DFT results

RhMn$_{4}$ [Cmmm] / DFT-r2SCAN (remark: the magnetic order is undecided) / largest atomic moment 3.87 μB / magnetisation 0.00 T / size of the spin polarisation at Fermi level 0.0 % / lead of parallel spins over the best other order -274 meV per magnetic atom
Nb$_{2}$MgH$_{6}$ [R-3m] / DFT-r2SCAN / volume 7.9 Å³ per atom
(1 1 1)-oriented Ru$_{2}$P surface [Fm-3m], thickness t = 12.7 Å / MACE-MPA-0 (machine-learned potential) / surface energy 1.66 J/m²
Bi4Te3Se3 [R3m] / r2SCAN+D4 / density 7.49 g/cm³ / energy above competing phases 1 meV/atom
Ge$_{5}$Si [P3m1] / DFT-PBEsol (remark: doubtful) / lattice thermal conductivity along the c axis at 300 K 29.79 W/(m K)
zinc blende AlAs [F-43m], biaxial ε$_{∥}$ = -1.5%, (001) plane / DFT-PBEsol / density 3.764 g/cm³ / mean distance to the nearest neighbour 2.445 Å / shortest distance from Al to its first shell of neighbours 2.445 Å / longest distance from Al to its first shell of neighbours 2.445 Å / strain normal to the (001) plane 1.478 % [experiment: unstrained AlAs (cubic, F-43m): density = 3.76 g/cm³ (300 K)]
SnHg$_{2}$F$_{3}$ [R-3m] / r2SCAN+rVV10 / density 9.13 g/cm³ / energy above competing phases 203 meV/atom / cohesive energy 2.83 eV/atom / states at Fermi level 0.10 per eV per atom
B1 CaS, biaxial ε$_{∥}$ = -1.5%, (001) plane / DFT-PBEsol / volume 21.8 Å³ per atom [experiment: unstrained CaS (Fm-3m): volume = 23.03 Å³/atom (diffraction)]
Hf3Mo2C4 [R-3m] / DFT-r2SCAN / density 11.52 g/cm³ / energy above competing phases 39 meV/atom / cohesive energy 7.48 eV/atom / states at Fermi level 0.30 per eV per atom
Ge2SSe [P21/m], sheet, 4 layers / rev-vdW-DF2 (remark: doubtful) / cleavage energy 0.43 J/m²
NaBiMgO4 [Imma] / DFT-HSE06 / computed least direct gap 2.49 eV
VTiC$_{2}$ [Fd-3m] / derived from the RPA on formation and cohesion (on PBEsol's orbitals) / heat of formation per weight by the RPA 2.243 kJ/g
ordered Zr$_{0.5}$Ti$_{1.5}$As [P4/mmm] / DFT-r2SCAN / formation energy -1.00 eV per atom
HfMoSi [P-62m] / DFT-r2SCAN / volume 16.4 Å³ per atom
TiLaSbO$_{6}$ [P312] / DFT-r2SCAN / formation energy -2.84 eV per atom
Sn$_{4}$OsAs$_{4}$ [P1] / DFT-r2SCAN / density 7.33 g/cm³ / cohesive energy 3.71 eV/atom
antifluorite Na2S [Fm-3m], at 2 GPa / B3LYP / computed band gap 4.21 eV
Cs2Bi2Al2O7 [P-3m1] / DFT-HSE06 / computed least direct gap 4.81 eV / density 5.33 g/cm³ / energy above competing phases -33 meV/atom
AgHgSBr [Pmma] / r2SCAN+D3 / density 6.64 g/cm³ / energy above competing phases -16 meV/atom [experiment: AgHgSBr (orthorhombic): density = 6.59 g/cm³ (X-ray density)]
Ga$_{2}$Y [P6/mmm] / LAK / density of states within about 0.2 eV of the Fermi level 0.363 states/eV per atom / mean Fermi velocity 6.971 10⁵ m/s
CuCrVO5 [C2/c] / r2SCAN+U / density 4.47 g/cm³ / energy above competing phases 30 meV/atom
RhTi [Cmcm] / DFT-r2SCAN / spin polarisation of the current, negative for the minority spin 0.0 % / lowest plasma frequency of any direction 1.29 eV / highest plasma frequency of any direction 3.08 eV / resistivity times mean free path 24.1 10⁻¹⁶ Ω m² / resistivity times mean free path, along the best axis 14.8 10⁻¹⁶ Ω m² / resistivity times mean free path, along the worst axis 73.9 10⁻¹⁶ Ω m²
CuBr-IV [P4/nmm], temperature: 300, bands: hse06, carriers: holes, doping: 19 / derived from HSE06+D3 and from r2SCAN's bands fitted to HSE06's (with spin-orbit coupling) / computed band gap with spin-orbit coupling 2.35 eV [experiment: CuBr (F-43m): band gap = 3.0 eV]
ScCN$_{2}$H(CN$_{2}$) [Cm] / DFT-r2SCAN / electronic permittivity 3.87 / lowest optical vibration at Γ 144 cm⁻¹ / highest vibration at Γ, with the longitudinal shift 3028 cm⁻¹
Fe$_{2}$PCl [P4mm], 2D form, 1L nanosheet / r2SCAN+rVV10 (remark: doubtful) / cleavage energy 0.46 J/m²
TiBa$_{2}$PoO$_{6}$ [R-3] / DFT-HSE06 / computed least direct gap 3.36 eV
Ga$_{2}$ZnCu$_{2}$S$_{5}$ [C222] / DFT-r2SCAN / formation energy -0.76 eV per atom
NiLi$_{2}$P$_{2}$ [Cmcm] / r2SCAN+rVV10 / static dielectric constant 14.2
ordered In$_{0.2}$Ga$_{0.8}$P$_{0.2}$Sb$_{0.8}$ [R3m] / revTPSS (remark: doubtful: it includes the strain energy of another functional's geometry) / formation energy -0.06 eV per atom
CdP2O6 [I4122] / DFT-PBE / formation energy -1.91 eV per atom
TcRbF$_{4}$ [C2/c] / a study of an altermagnet's splitting in HSE06 (with r2SCAN+rVV10's k-mesh correction) (remark: from a coarse k-mesh) / mean altermagnetic splitting in HSE06 0.005 eV
PdSeS [Pca2$_{1}$] / DFT-r2SCAN / density 5.57 g/cm³ / energy above competing phases 12 meV/atom / cohesive energy 3.52 eV/atom